Simulation summary

K4SeSO6 in P3m1, -2% (0001) biaxial strain | r²SCAN+D3(BJ) | volume: 17.6 Å³/atom
Mg2HfZr3In6 in I4mm | PET-OMAD-S (machine-learned potential) | volume: 21.4 Å³/atom
TiS3 in Cmcm, +1.5% (010) biaxial strain | rVV10 | volume: 19.8 Å³/atom; vs experimental value: unstrained TiS3 (P21/m): volume = 18.12 Å³/atom (293 K, diffraction)
RhSn2 in Fm-3m, +2% biaxial strain in the (001) plane | WC | volume: 21.6 Å³/atom; vs experimental value: unstrained RhSn2 (I4/mcm): volume = 19.25 Å³/atom (diffraction)
HfSb in P6_3/mmc | DFT-r2SCAN | volume: 24.8 Å³/atom
C6HCl2N3O6 in C2, under 1.5 GPa | HSE06+D3 | volume: 12.6 Å³/atom
ScVO4 in P2/c, under 3 GPa | WC | volume: 9.9 Å³/atom; vs experimental value: ScVO4 (I41/amd) at ambient pressure: volume = 11.79 Å³/atom (296 K, diffraction)
PbLaSn2GeP3S12 in P1 | SCAN | volume: 23.9 Å³/atom